r2SCAN meta-GGA run on Co2Al3 (space group I4/mmm) finished: g(E_F) = 0.24 per eV per atom
r²SCAN+rVV10 run on AcInBi2 (space group P4/mmm) finished: atomic volume = 31.5 Å³/atom
r²SCAN+rVV10 run on melt-quenched amorphous Ge-Bi-Al-O (cation ratio Ge:Bi:Al = 74:20:6) (remark: a learned potential made the glass; this method failed its lab check; its conductivities tend to be low) finished: harmonic (Allen-Feldman) thermal conductivity at 100 K = 0.301 W/(m K), harmonic (Allen-Feldman) thermal conductivity at 150 K = 0.381 W/(m K), harmonic (Allen-Feldman) thermal conductivity at 200 K = 0.432 W/(m K), harmonic (Allen-Feldman) thermal conductivity at 250 K = 0.467 W/(m K), harmonic (Allen-Feldman) thermal conductivity at 400 K = 0.527 W/(m K), harmonic (Allen-Feldman) thermal conductivity at 500 K = 0.548 W/(m K)
r²SCAN+rVV10 run on Zn2Sn2As3P (space group C2), evaluated at temperature T = 300 K finished: upper cut-off frequency enclosing 50% of the integrated spectral thermal conductivity κ(ω) for 100 nm grains = 57 cm^-1, upper cut-off frequency enclosing 90% of the integrated spectral thermal conductivity κ(ω) for 100 nm grains = 120 cm^-1
r2SCAN meta-GGA run on Sc2Ru5GaSi2 (space group P4/mbm) finished: ε″ (interband, 3 eV) = 19, ε″ (interband, 5 eV) = 9.6
r2SCAN meta-GGA run on ytterbium orthoaluminate (space group Pnma) finished: magnetic polarization J = 0.23 T; vs measured: saturation moment per atom = 0.76 μB (2 K, angle-dependent magnetisation at 5 T)
r²SCAN+U+rVV10 run on vivianite-type Ni3(PO4)2·8H2O, evaluated at temperature T = 300 K finished: median phonon mean free path for heat conduction = 22 nm, median group speed of heat-conducting phonon modes = 3.1 km s⁻¹, median relaxation time of heat-carrying phonons = 6.2 ps
r2SCAN meta-GGA run on Rb4CuCd3F12 (space group I4/mmm) finished: VB effective density of states at 300 K = 7.8e+19 cm^-3, energy separation to the next valence band of the same spin = 0.89 eV, ΔE to VB top of opposite spin = 0.61 eV
r2SCAN meta-GGA run on LaSi2 on BP(110) finished: interface energy per unit area = 0.977 J/m²
r²SCAN+U run on Rb2NpBr6 (space group P4/mnc) finished: calculated bandgap energy = 2.21 eV
r2SCAN meta-GGA run on ScAgSn (space group P6_3mc) finished: ε″ (interband, 0.5 eV) = 4.2, ε″ (interband, 0.75 eV) = 21, ε″ (interband, 1 eV) = 18, ε″ (interband, 1.25 eV) = 16, ε″ (interband, 1.5 eV) = 24, ε″ (interband, 2 eV) = 26
r²SCAN with HSE06 band edges run on Sr2Zr3O8 (space group C2/m), V_{Zr}, lattice site 4h, frac. coords 0 0.26 0.5, in the growth limit where the defect forms most readily (remark: further charges may be stable) finished: ΔE_f(q = +3) with the Fermi energy at the VBM = 2.10 eV, ΔE_f(q = +2) with the Fermi energy at the VBM = 3.01 eV, ΔE_f(q = +1) with the Fermi energy at the VBM = 4.24 eV, ΔE_f(q = 0) with the Fermi energy at the VBM = 5.79 eV, ΔE_f(q = -1) with the Fermi energy at the VBM = 7.29 eV
r2SCAN meta-GGA run on SrZn2Bi2 (space group I4/mmm) finished: density of states within about 0.4 eV of the Fermi energy = 0.276 states/eV per atom
r2SCAN meta-GGA run on FeRhAl2 (space group I4/mmm) finished: Fe 3d orbital occupancy per atom = 6.9, DOS-weighted average of E − E_F over occupied Fe 3d states = -2.33 eV, Rh 4d orbital occupancy per atom = 8.5, DOS-weighted average of E − E_F over occupied Rh 4d states = -3.39 eV, Al 3p orbital occupancy per atom = 2.2, DOS-weighted average of E − E_F over occupied Al 3p states = -4.32 eV
r2SCAN meta-GGA run on Zr2MnAl3 (space group R-3m) finished: ħω_p = 1.95 eV, root mean square (RMS) electron velocity on the Fermi surface = 1.83 ×10⁵ m/s, ρ_0 × λ = 27.1 ×10⁻¹⁶ Ω m², smallest intraband plasma frequency = 1.73 eV, maximum Drude plasma frequency = 2.31 eV, ρλ product along the best axis = 20.4 ×10⁻¹⁶ Ω m²
PBEsol + spin-orbit coupling run on BaIrP (space group P2_13) finished: λ_ep = 0.37, share of the total EPC constant due to the three lowest-frequency phonon branches = 15 %, T_c = 0.14 K, anisotropic T_c = 0.15 K, critical temperature T_c estimated with McMillan's equation = 0.17 K, Allen–Dynes T_c = 0.18 K
MS0 run on ZrCo6P4 (space group P-6m2) finished: density of states within about 0.4 eV of the Fermi energy = 0.652 states/eV per atom
r2SCAN meta-GGA run on La2Rh3IrSi4 (space group P-4m2) finished: calculated energy gap including spin-orbit interaction = 0.00 eV
r2SCAN meta-GGA run on FeCuSb6 (space group C2/m) finished: Sb 5p orbital occupancy per atom = 3.3, DOS-weighted average of E − E_F over occupied Sb 5p states = -3.29 eV
r2SCAN meta-GGA run on BaYB2O6 (space group R-3) (remark: doubtful: the average over energy may be far from the value at the Fermi level itself, and can even change the other way) finished: density of states within about 0.2 eV of the Fermi energy = 0.861 states/eV per atom
HSE06 hybrid DFT run on Li2Mg2PdPtSn2 (space group P-4m2) finished: calculated bandgap energy = 0.00 eV
r²SCAN+rVV10 run on AlNbO4(001) on an InP(100) substrate finished: work of separation = 0.524 J/m², d_min (film–substrate) = 2.31 angstrom, interface dipole = -0.618 eV
DD-RSH-CAM run on BaGeOF4 (space group Pbcm), V_{Ba} finished: E(2+/1−) - E_VBM = 2.91 eV, E_CBM - E(2+/1−) = 6.39 eV, E(1−/2−) - E_VBM = 3.65 eV, E_CBM - E(1−/2−) = 5.65 eV
r2SCAN meta-GGA run on Mg2InNbO6 (space group R3) finished: shear modulus of elasticity = 82.2 GPa, Young's modulus = 211 GPa, Poisson ratio = 0.29, calculated density = 5.22 g/cc, inverse volume compressibility = 164 GPa, universal anisotropy index A^U = 0.13
r²SCAN + spin-orbit coupling run on 1T-platinum disulfide, holes (remark: The undoped crystal's own electrons and holes change the coefficient by 10 μV/K or more up to 10¹⁸ per cm³ at 600 K and up to 10¹⁹ at 900 K, and the second set's often at heavier doping and lower temperature too. Those values, of which some even have their sign reversed, hang on the gap, and on giving electrons and holes the same relaxation time. r2SCAN usually makes a gap too narrow. HSE06 gives these bands a gap of 1.29 eV) finished: maximum power factor divided by relaxation time at 300 K = 25 ×10¹⁰ W/(m K² s), maximum power factor divided by relaxation time at 600 K = 57 ×10¹⁰ W/(m K² s), maximum power factor divided by relaxation time at 900 K = 96 ×10¹⁰ W/(m K² s)
r²SCAN+rVV10 run on melt-quenched amorphous Si-B-P-O (cation ratio Si:B:P = 50:41:9) (remark: a learned potential made the glass) finished: mass density (ρ) = 2.119 g/cc, Young's modulus = 43.8 GPa, mean number of nearest neighbours around a cation = 3.61, average bond distance = 1.524 angstrom, formation energy = -2.73 eV atom⁻¹
r2SCAN meta-GGA run on Ca6Au5Sn (space group Immm) finished: Ca 3d projected DOS at the Fermi level (states/eV per Ca atom) = 0.45, Au 5d projected DOS at the Fermi level (states/eV per Au atom) = 0.048, Sn 5s projected DOS at the Fermi level (states/eV per Sn atom) = 0.022, Sn 5p projected DOS at the Fermi level (states/eV per Sn atom) = 0.51
r2SCAN meta-GGA run on Ca2Ir3ZnAl4 (space group P-4m2) finished: Ca 3d projected DOS at the Fermi level (states/eV per Ca atom) = 0.29, Ir 5d projected DOS at the Fermi level (states/eV per Ir atom) = 0.43, Zn 3d projected DOS at the Fermi level (states/eV per Zn atom) = 0.017, Al 3p projected DOS at the Fermi level (states/eV per Al atom) = 0.42
DFT (PBEsol) run on CsLaSeTe (space group R3m) finished: hole effective mass m_h* harmonically averaged over directions = 0.537 m₀, G_Hill = 16.63 GPa, Hill-averaged Young's modulus = 42.21 GPa, stiffness matrix element C11 = 53.71 GPa, stiffness matrix element C12 = 16.96 GPa
r2SCAN meta-GGA run on Y2Mg3Ga4 (space group Cmce) finished: R at λ = 450 nm = 61 %, R at λ = 550 nm = 62 %, R at λ = 633 nm = 63 %, R at λ = 650 nm = 63 %
r2SCAN meta-GGA run on PtGeS (space group P2_13) finished: atomic volume = 17.1 Å³/atom
r2SCAN meta-GGA run on NaBa3SbO6 (space group R-3c) finished: ⟨q_Bader⟩(Na) = 0.86 e, ⟨q_Bader⟩(Ba) = 1.56 e, ⟨q_Bader⟩(Sb) = 2.91 e, ⟨q_Bader⟩(O) = -1.41 e